β-krypton difluoride by r²SCAN+rVV10 -> enthalpy of formation -0.1 eV atom⁻¹; vs observed: KrF2 (solid): formation enthalpy 15.5 kJ/mol (298 K)
Sr2YTaO6 in P21/c by DFT-HSE06 -> high-frequency dielectric constant 3.84, index of refraction 1.96, optical anisotropy Δn 0.009, optical reflectivity at photon energies below E_g 0.105, α_e 16.3 Å³ per formula unit
double perovskite Ba2CaReO6 in Fm-3m by DFT-r2SCAN -> D_calc 6.75 g/cc
PtSi in Cmcm by DFT-r2SCAN -> enthalpy of formation -0.6 eV atom⁻¹; vs observed: PtSi (Pnma): formation enthalpy -120 kJ/mol (298.15 K)
Ti3Zn3O in Fd-3m by DFT-r2SCAN -> DOS at the Fermi level 0.63 per eV per atom
F-43m CdS(110) on Immm Sr2PdO3(001) by r²SCAN+rVV10 -> work per unit area to separate the interface into two free surfaces 0.67 J m-2, closest atomic contact across the interface 2.28 Å, interfacial dipole 2.09 eV
monoclinic Ag2CdSiSe3S in Cm, F replacing S by DFT-HSE06 -> transition level ε(1+/1-) measured from the VBM 1.19 eV, transition level ε(1+/1-) measured down from the CBM 0.33 eV
melt-quenched amorphous Se-Ge-Te (36 at.% Ge and 27 at.% Te, balance Se) by r²SCAN with HSE06's shift (remark: a learned potential made the glass; this method failed a lab check: Tauc gap, between like materials) -> calculated E_Tauc 0.907 eV
tetragonal TiNbCu2Si4 in P4mm by WC -> mean atomic volume 14 Å^3/atom
monoclinic La3NiAg in C2/m by DFT-r2SCAN -> hyperbolic spectral bandwidth Δ(ħω) 0.00 eV, mean imaginary part of the interband dielectric function from 800 to 2500 nm 47
Rb2Cu2SeTe in P-6m2 by DFT-r2SCAN -> mean atomic volume 29 Å^3/atom
orthorhombic Mg3Au4Ga4 in Immm by DFT-r2SCAN -> interband ε_2 at 3 eV 13, interband ε_2 at 5 eV 3.6
film of Cr2AlC (0001) [P63/mmc] on Sm2O2S (0001) [P-3m1] by r²SCAN+rVV10 -> closest atomic contact across the interface 1.98 Å, interfacial dipole 1.86 eV
K3RbAu2Sb2 in Pm by DFT-r2SCAN -> polycrystalline shear wave velocity 1.268 km/s, elastic Debye temperature θ_D 129.2 K
monoclinic GeTa2O6 in Cc, 600 K by DFT-r2SCAN -> lattice component of thermal conductivity (κ_l) 3.0 W m⁻¹ K⁻¹, monoisotopic lattice thermal conductivity 3.0 W m⁻¹ K⁻¹, lattice thermal conductivity κ_L for 100 nm grains 2.4 W m⁻¹ K⁻¹, lattice thermal diffusivity 1.0 mm²/s, volumetric specific heat at constant volume 3.03 MJ/(m³ K), heat-capacity-weighted anharmonic linewidth (% of frequency) 5.2
KAgUCl6 in P-31c by r²SCAN+U -> energy above the convex hull 2 meV/atom, D_calc 3.47 g/cc